Simulation summary

With a calculation of effective masses (r2SCAN on HSE06+D3's structure, without spin-orbit coupling), we obtain for TlHS (P21) a minimum eigenvalue of the hole effective-mass tensor of 0.31 m0, a highest hole effective mass in any crystal direction of 0.62 m0, an energy separation between the highest and second-highest valence bands at the VBM k-point of 0.69 eV, a smallest splitting between the lowest and next conduction bands near the conduction band minimum of 0.39 eV and a closest approach in energy of the top valence band to the next lower band around the VBM of 0.44 eV.
Calculations on LiSiB3 (R-3m) with PBE yield a density of 1.92 g cm⁻³ and a cohesive energy of 5.12 eV per atom.
With r2SCAN+rVV10, we obtain for KNi2S2 (I4/mmm) a formation energy of -0.7 eV per atom.
With rSCAN, we obtain for Sr2PH (P3m1) (remark: doubtful) a direction-averaged hole mass mh (harmonic mean) of 4.498 m0.
In experiments on SrAg2SiS4 (I-42m), the density is 4.379 g/cm³ (tetragonal, X-ray density). Calculations on SrAg2SiS4 (I-42m) with r2SCAN yield a density of 4.35 g cm⁻³ and a cohesive energy of 4.02 eV per atom.
As measured, LaZn (Pm-3m) has a volume of 26.37 Å³/atom (diffraction). Calculations on LaZn intermetallic (Pm-3m) with PBE yield a volume per atom of 27 Å3/atom.
With r2SCAN, we obtain for La2Os2Rh3B4 (lanthanum osmium rhodium boride) (Fmmm) a density of 10.59 g cm⁻³, an energy relative to competing phases of -13 meV atom⁻¹, a cohesive energy of 6.58 eV per atom and a density of states at the Fermi energy of 0.39 per eV per atom.
Measurements on TaC (Fm-3m) at ambient pressure find a volume of 11.04 Å³/atom (diffraction). Calculations on B1 TaC (at 5 GPa) with TPSS yield a volume per atom of 11 Å3/atom.
Calculations on MgPd4As2 (P42/mnm) with r2SCAN yield a density of 8.49 g cm⁻³, a cohesive energy of 3.85 eV per atom and a density of states at the Fermi energy of 0.25 per eV per atom.
Calculations on RhPdBi4 intermetallic (Cm) with r2SCAN yield a B0 of 47 GPa.
Calculations on YAs2O4I (Amm2) with G0W0 with spin-orbit coupling yield a computed band gap of 3.5 eV.
Calculations on wurtzite BP (P63mc) (at 16 GPa) with PBEsol yield a volume change of -7.771 %.
With r2SCAN+rVV10, we obtain for LiAlF4 (lithium aluminum fluoride) (C2/c) a density of 2.66 g cm⁻³ and a cohesive energy of 5.15 eV per atom.
Experimentally, HgS (F-43m) has a volume of 25.05 Å³/atom (diffraction). Calculations on beta-HgS (F-43m) with PBE yield a volume per atom of 27 Å3/atom.
Calculations on a two-dimensional crystal of α-SnO (P4/nmm) (1 layer) with LDA yield a cleaving energy of 0.5 J/m^2.
Calculations on Li5CSe2 (Immm) with r2SCAN yield a density of 2.54 g cm⁻³, an energy relative to competing phases of 34 meV atom⁻¹ and a cohesive energy of 3.63 eV per atom.
Calculations on CsFe(SO4)2 (P-3m1) with r2SCAN+U yield a largest local moment of 4.08 μB, a volume magnetization μ0M of 0.00 T and a magnetic energy difference ΔE = E_other − EFM (lowest-energy other order) of -10 meV per magnetic atom.
Calculations on KH2F3 (Immm) with a symmetry test for piezoelectricity yield a highest thin-film figure of merit for energy harvesting (e31,f²/ε) of 0.0 GPa, a hydrostatic piezoelectric strain constant of 0.0 pC/N, a largest shear piezoelectric strain constant of 0.0 pC/N and a k²_max (thickness-shear mode) of 0.0 %.
Experiment gives Mg0.5Zn0.5O (alloy) a band gap of 4.5 eV (film). Calculations on the (11-20) surface of MgZnO2 (P3m1) (9.8 Å film) with LDA yield a computed band gap of 2.0 eV.
Experimentally, LuH2 (Fm-3m) at ambient pressure has a volume of 10.62 Å³/atom (diffraction). With r2SCAN, we obtain for cubic LuH2 (at 2 GPa) a volume per atom of 10 Å3/atom.
In the lab, K2GeF6 (P-3m1) shows a density of 3.32 g/cm³. With r2SCAN+rVV10, we obtain for K2GeF6 (P-3m1) a density of 3.61 g cm⁻³ and a cohesive energy of 4.30 eV per atom.
Calculations on Li2SeCl6 (P-31m) with LDA yield a TD-DFT optical penetration depth δp at λ = 30.4 nm of 301.9 nm, a TD-DFT optical penetration depth δp at λ = 58.4 nm of 10.0 nm, a 30.4 nm reflectivity calculated with time-dependent DFT of 0.34 %, a 58.4 nm reflectivity calculated with time-dependent DFT of 11.3 % and an attenuation length at λ = 30.4 nm normalized to its value at λ = 58.4 nm of 30.0.
With r2SCAN, we obtain for Co2Pd6Pt (Cmmm) a formation energy of 0.0 eV per atom.
Calculations on CuCrO4 (copper chromium oxide) (Cmcm) with r2SCAN yield a largest local moment of 0.67 μB, a volume magnetization μ0M of 0.00 T and a magnetic energy difference ΔE = E_other − EFM (lowest-energy other order) of -5 meV per magnetic atom.
With MACE-MPA-0 (machine-learned potential), we obtain for B1 LaTe (remark: without LO-TO splitting) an ω_max(Γ) of 133 cm⁻¹.
Calculations on NbWB2 (niobium tungsten boride) (Amm2) with isotropic Eliashberg theory in PBEsol yield an isotropic Migdal–Eliashberg critical temperature of 2.6 K.
With r2SCAN, we obtain for In3PAs2 (Pmm2) a distance from P to its farthest first-shell neighbor of 2.580 angstrom.
Calculations on Na2BeSnSe4 (C2) with r2SCAN+rVV10 yield a magnetization M of 0.0 μB/atom.
With r2SCAN+U, we obtain for Ba2SrCoO4 (barium strontium cobalt oxide) (C2/c) (remark: the magnetic order is undecided) a magnetization M of 0.4 μB/atom.
With r2SCAN+rVV10, we obtain for Cs4Sn3I2Br10 (Cm) (no spin) a density of 4.46 g cm⁻³ and a cohesive energy of 2.98 eV per atom.
Calculations on CaPb3I8 (calcium lead iodide) (R-3m) with r2SCAN+rVV10 yield a polar well depth of 0.0 meV atom⁻¹ and a polarization switching barrier of 0.0 meV atom⁻¹.
Calculations on Li3Bi intermetallic (R3m) with r2SCAN yield a volume per atom of 21 Å3/atom.